Simulation summary

- SrFeOSe (#62): DFT (r2SCAN) electron effective mass along the a axis 1.4 m₀, electron m* (∥ b) 3.5 m₀, electron effective mass along [001] 6.5 m₀
- SrScPuO6 (#163): r²SCAN+U heat of formation -3.02 eV/atom
- V5Te4 (#12), (2 0 -1) facet, top layer Te, then V: DFT (r2SCAN) atom-projected moment m of the V atoms closest to the surface 1.85 Bohr magnetons
- GaSe2 (#1), Se-site vacancy, Wyckoff site 1a, (x, y, z) = (0.5, 0.89, 0.24), atomic chemical potentials minimizing the defect formation energy: r²SCAN+rVV10 with HSE06 band edges (remark: From another starting structure this defect rearranged the whole cell, so a lower form exists, its energies are upper limits, and its levels may be wrong) defect formation energy of the 0 charge state for EF at the valence band edge 0.85 eV, defect formation energy of the -1 charge state for EF at the valence band edge 1.87 eV, defect formation energy of the -2 charge state for EF at the valence band edge 3.41 eV
- zincblende Si0.5Ge0.5 (#216), defect pair of a Sn dopant on a Ge site and a Si-site vacancy, compositionally ordered alloy: DFT (r2SCAN) (remark: Sn_Ge(0) can rearrange into a lower defect) association energy for Sn_{Ge}^{0} + V_{Si}^{+1} -> (Sn_{Ge}-V_{Si})^{+1} (positive means attraction) 0.89 eV, association energy for Sn_{Ge}^{0} + V_{Si}^{0} -> (Sn_{Ge}-V_{Si})^{0} (positive means attraction) 0.92 eV, association energy for Sn_{Ge}^{0} + V_{Si}^{-1} -> (Sn_{Ge}-V_{Si})^{-1} (positive means attraction) 0.90 eV, association energy for Sn_{Ge}^{0} + V_{Si}^{-2} -> (Sn_{Ge}-V_{Si})^{-2} (positive means attraction) 1.04 eV
- tetragonal dimanganese antimonide (#129): r²SCAN+D3 (remark: D3 may have made this false) spin magnetic moment of Mn 4.25 Bohr magnetons [experiment: ordered moment 2.1 μB (for Mn, site I, neutron diffraction)]
- FeCo3Ga2 (P4/mmm): DFT (r2SCAN) Bader partial charge averaged over Fe sites 0.34 e, Bader partial charge averaged over Co sites -0.29 e, Bader partial charge averaged over Ga sites 0.26 e
- BaMgPd2Zn (I-4m2): DFT (r2SCAN) density 6.636 g/cm³, mean nearest-neighbour distance 2.792 Å, a-axis length 4.349 Å, cell parameter along the c axis 11.64 Å, mean Ba-site bond distance (CN = 16) 3.507 Å
- Ba2Ca2BiPO (I4mm): r²SCAN+rVV10 cell volume per atom 28.3 Å^3/atom
- Au2HfAl (#225): DFT (r2SCAN) heat of formation -0.52 eV/atom
- AgTaO3/BaSnxGe1−xO3 (x = 0.25) interface, strained to BaSn0.25Ge0.75O3 (001): a dielectric-dependent hybrid with spin–orbit coupling valence band offset ΔEv (positive if lower in the second layer) 0.313 eV, calculated Eg(first layer) 3.252 eV, calculated Eg(second layer) 1.436 eV
- Cs3TcF7 (#127): DFT (r2SCAN) valence-band separation Ev1 − Ev2 within the VBM spin channel 0.00 eV, magnitude of the VBM offset between spin channels 0.66 eV
- Mn(HSO4)2 (P21/c): r²SCAN+U O 2p orbital occupancy per atom 4.9, occupied O 2p band centre relative to the VBM -4.13 eV
- CaMg5P4 (#164): DFT-PBEsol lowest Γ-point phonon frequency excluding acoustic modes (imaginary reported as negative) 90.80 cm^-1, mean high-frequency relative permittivity 8.716, mean long-wavelength refractive index 2.952, birefringence (ne − no) 0.115
- Cs2Tl2ZnF6 (#12): DFT (r2SCAN) heat of formation -2.41 eV/atom
- kesterite Cu2ZnGeS4 (I-4), Ge vacancy, in the growth that favours it most: r²SCAN with HSE06 band edges (remark: further charges may be stable) defect formation energy of the +2 charge state for EF at the valence band edge 2.88 eV, defect formation energy of the +1 charge state for EF at the valence band edge 3.13 eV, defect formation energy of the -1 charge state for EF at the valence band edge 4.35 eV, defect formation energy of the -3 charge state for EF at the valence band edge 6.78 eV, defect formation energy of the -4 charge state for EF at the valence band edge 9.00 eV
- AuScSnTe3 (#63): r²SCAN+rVV10 DOS at EF with SOC 0.11 per eV per atom
- AgCd2AlTe4 (#121), Si dopant on an Al site: hybrid DFT (HSE06) (0/+1) CTL above the VBM 1.60 eV, (0/+1) CTL below the CBM 0.22 eV, (-1/0) CTL above the VBM 1.63 eV, (-1/0) CTL below the CBM 0.19 eV
- Zn0.733Pd0.267S (F-43m), random alloy: DFT (r2SCAN) heat of formation -0.71 eV/atom
- Ti5C4N (R-3m), P substituting for C (site 2 of 2), 1 in 16: DFT (r2SCAN) substitutional energy 1.48 eV
- ordered Co3Si0.5Ge0.5 (#225): DFT-PBEsol cell volume per atom 10.4 Å^3/atom
- YTi4Co5 (#123): DFT (r2SCAN) (remark: the magnetic order is undecided) net magnetic moment μ 0.41 μB/atom
- CuNbTe2 (#11): DFT (r2SCAN) bulk modulus B 70 GPa
- BaPdAuGaSn (#129): DFT (r2SCAN) shortest Pd–Ga distance 2.57 Å, shortest Au–Ga distance 2.62 Å, shortest Au–Sn distance 2.90 Å, shortest Ba–Pd distance 3.44 Å
- FeTiO3 (iron(II) titanate) (#2): r²SCAN+U with independent particles and r²SCAN+U's gap, where absorption reaches 1 per μm (remark: by direct transitions alone, 0.07 eV above the indirect gap) absorption onset (α = 1 μm⁻¹) 2.05 eV
- Rb2CuRhF6 (Fm-3m): hybrid DFT (HSE06) calculated band gap 2.22 eV
- AuCd-type NbPt: DFT (r2SCAN) a-axis length 4.630 Å, lattice parameter b 2.784 Å, cell parameter along the c axis 5.033 Å, density 14.75 g/cm³, mean nearest-neighbour distance 2.784 Å, mean bond length at the Pt site for 12-fold coordination 2.840 Å
- Cu(111) on LaB6(111) (calcium hexaboride structure): r²SCAN+rVV10 work of separation (WoS) 2.03 J m⁻², work of adhesion (limited to the metal's work of cohesion) 2.03 J m⁻², Young contact angle θY 84 deg, interlayer distance at the interface 1.84 Å
- Ge(SO3)2 (#14), Cu in an interstitial position: r²SCAN with HSE06 band edges (remark: further charges may be stable) (+1/+2) CTL above the VBM 1.27 eV, (+1/+2) CTL below the CBM 3.80 eV, (-1/+1) CTL above the VBM 4.06 eV, (-1/+1) CTL below the CBM 1.00 eV
- BiCu3S3 (#19): DFT (r2SCAN) cell volume per atom 19.2 Å^3/atom [experiment: volume 19.26 Å³/atom (diffraction)]
- CaIrGa6 (#123): DFT (r2SCAN) DOS at EF 0.30 per eV per atom
- La2VTe5 (#55): r²SCAN+rVV10 max. atomic moment 2.04 Bohr magnetons, magnetization 0.00 T, magnitude of the spin polarisation of the Fermi-level density of states 0.00 %, energy by which FM order is favored over the best competing order -8 meV per magnetic atom